{"formula": "HfFe3Co4", "sg": "Im-3m, No. 229", "case": "double counting: fixed, bands: pbesol, kelvin: 600", "xc": "PBEsol+DMFT at 600 K with a fixed double counting, paramagnetic", "paramagnet's gap by DMFT [eV]": 0.0, "paramagnet's largest lasting local moment along one axis by DMFT [μB]": 2.47, "largest instantaneous local moment along one axis by DMFT [μB]": 2.71}
{"formula": "Ba3CaRu2O9", "sg": "P63/mmc", "xc": "r2SCAN", "remark": "has imaginary modes", "most imaginary phonon frequency [cm-1]": -22, "highest phonon frequency [cm-1]": 798}
{"formula": "MgMnIr4Ga2", "sg": "P4/mmm", "xc": "r2SCAN", "bulk modulus [GPa]": 223}
{"formula": "BaAu2O4", "sg": "I41/a", "xc": "r2SCAN", "shear modulus [GPa]": 34.0, "Young's modulus [GPa]": 91.9, "Poisson ratio": 0.35, "density [g/cm³]": 9.19, "hydrostatic bulk modulus [GPa]": 98.2, "universal anisotropy index": 1.5}
{"formula": "FePt6Zn", "sg": "P4/mmm, No. 123", "xc": "r2SCAN", "magnetisation [T]": 0.47, "spin polarisation at Fermi level [%]": 17}
{"formula": "Y2CuGa3", "sg": "Fmmm, No. 69", "xc": "r2SCAN", "electrons per atom (filled shells, Ga 4p)": 2.4, "band centre from the Fermi level (filled shells, Ga 4p) [eV]": -2.58}
{"formula": "MnPtGe", "sg": "Pnma", "xc": "r2SCAN", "sizes of spin moments (with spin-orbit coupling, Mn) [μB]": 4.15}
{"formula": "ThB2C", "sg": "R-3m", "xc": "r2SCAN", "resistivity times mean free path along worst axis [×10⁻¹⁶ Ω m²]": 28.6}
{"formula": "SrCa2SnS4", "sg": "P2/m", "xc": "r²SCAN+rVV10", "energy above hull [meV/atom]": 55, "cohesive energy [eV/atom]": 4.71, "density [g/cm³]": 3.52, "formation energy with spin-orbit coupling [eV/atom]": -1.940}
{"formula": "HfZrO4", "sg": "Pc, No. 7", "case": "Ta_Hf, ordered mixed crystal", "xc": "HSE06", "remark": "some electrons of Ta_Hf(-3) may be the host's own; some electrons of Ta_Hf(-4) may be the host's own", "transition level above valence band (-3/-4) [eV]": 5.43, "transition level below conduction band (-3/-4) [eV]": 0.15}
{"formula": "Rb4Ag3F10", "sg": "I4/mmm, No. 139", "xc": "r2SCAN", "bulk modulus [GPa]": 52}
{"formula": "RbBiCr4O14", "sg": "P21/c, No. 14", "case": "H_i", "xc": "r²SCAN with HSE06 band edges", "unpaired electrons (charge +1)": 0.00, "unpaired electrons (charge 0)": 1}
{"formula": "TaAg", "sg": "P4/nmm", "xc": "HSE06", "density of states within about 0.2 eV of the Fermi level [states/eV per atom]": 0.673, "mean Fermi velocity [10⁵ m/s]": 4.926}
{"formula": "SrCa4Mg5", "sg": "P4/mmm, No. 123", "xc": "r2SCAN", "volume [Å³/atom]": 32.4}
{"formula": "C12H6Li2O4", "sg": "P21/c, No. 14", "xc": "r²SCAN+rVV10 and r²SCAN", "strongest infrared line [cm-1]": 1382, "strongest infrared line's intensity [km/mol]": 2522, "total infrared intensity [km/mol]": 7604, "highest polar longitudinal frequency [cm-1]": 3206}
{"formula": "La4Cu3Ge", "sg": "Pmm2", "xc": "HSE06", "volume [Å³/atom]": 26.0}
{"formula": "FeInVF6", "sg": "C2, No. 5", "xc": "r²SCAN+U", "Neel temperature [K]": 5.1, "mean field temperature [K]": 16, "Curie Weiss temperature [K]": 6.5, "magnon bandwidth [meV]": 5.3, "fastest magnon speed [km/s]": 0.47}
{"formula": "Ta2Si3C4Ge", "sg": "I-4m2", "xc": "r2SCAN", "lowest optical phonon at the zone centre (negative if imaginary) [cm⁻¹]": 61.12}
{"formula": "Cr3B4", "sg": "Immm", "measured": "a = 2.952, b = 2.986, c = 13.02 Å (diffraction, on the paper's own axes)", "xc": "r2SCAN", "lattice constant b [Å]": 3.063, "lattice constant c [Å]": 12.851}
{"formula": "SrCrN3", "sg": "Cmcm", "xc": "HSE06", "calculated gap of one spin [eV]": 1.21}
{"formula": "AuSbS3", "sg": "Cmc21, No. 36", "xc": "rVV10", "calculated band gap [eV]": 0.28}
{"formula": "β-B2O3", "sg": "Cmc21", "xc": "r2SCAN", "largest Pockels coefficient [pm/V]": 0.42, "largest n3r [pm/V]": 2.13, "largest n3r over the permittivity along the field [pm/V]": 0.34}
{"formula": "Ge3N4", "sg": "P31c, No. 159", "case": "uniaxial [11-20] strain of -1.2%", "measured": "unstrained Ge3N4 (Fd-3m): refractive index 2.4 (Brillouin scattering combined with laser ultrasonics)", "xc": "PBEsol", "lowest optical phonon at the zone centre (negative if imaginary) [cm⁻¹]": 110.8, "mean electronic relative permittivity": 5.173, "long-wavelength refractive index (mean over directions)": 2.275}
{"formula": "K3PuF6", "sg": "P21/c, No. 14", "xc": "r²SCAN shifted to the HSE06 gap", "refractive index at long wavelengths": 1.43, "electronic permittivity": 2.04, "refractive index at 589 nm": 1.44, "birefringence at long wavelengths": 0.012, "birefringence at 589 nm": 0.013, "Abbe number": 74}
{"formula": "hexagonal La2O3", "measured": "electronic permittivity 4 (refractive index squared)", "xc": "r2SCAN", "electronic permittivity": 4.45, "lowest optical vibration at Γ [cm⁻¹]": 102, "highest vibration at Γ, with the longitudinal shift [cm⁻¹]": 558, "mean frequency of the polar vibrations [cm⁻¹]": 195}
{"formula": "HfPdAs", "sg": "P-62m, No. 189", "xc": "r2SCAN", "states at the Fermi level per eV per atom of its element (Hf 5d)": 1.13, "states at the Fermi level per eV per atom of its element (Pd 4d)": 0.24, "states at the Fermi level per eV per atom of its element (As 4s)": 0.031, "states at the Fermi level per eV per atom of its element (As 4p)": 0.074}
{"formula": "Bi2IrO6", "sg": "Pc, No. 7", "case": "at 300 kelvin", "xc": "r2SCAN", "cubic forces at classical thermal displacements percent of harmonic": 15, "four phonon percent of heat carrying phonons scattering": 10, "tunnelling percent of conductivity": 28}
{"formula": "Mn2Sc2Se5", "sg": "I4/mmm, No. 139", "xc": "r²SCAN+rVV10", "calculated band gap [eV]": 0.00}
{"formula": "CrNi15Ge4", "sg": "P4/mmm, No. 123", "xc": "r2SCAN", "nearest neighbours (Cr–Ni) [Å]": 2.48, "nearest neighbours (Ni–Ni) [Å]": 2.48, "nearest neighbours (Ni–Ge) [Å]": 2.49}
{"formula": "SiSe2", "sg": "I-42d", "case": "interstitial Si, in the growth that favours it most", "xc": "r²SCAN+rVV10 with HSE06 band edges", "formation energy with Fermi level in mid gap [eV]": 2.98}
{"formula": "Cr2Rh6Ir", "sg": "C2/m, No. 12", "xc": "r2SCAN", "site moments (Cr) [μB]": 2.66, "site moments (Ir) [μB]": -0.40}
{"formula": "CsLiBeBr4", "sg": "P21/m, No. 11", "xc": "HSE06", "calculated band gap [eV]": 5.52}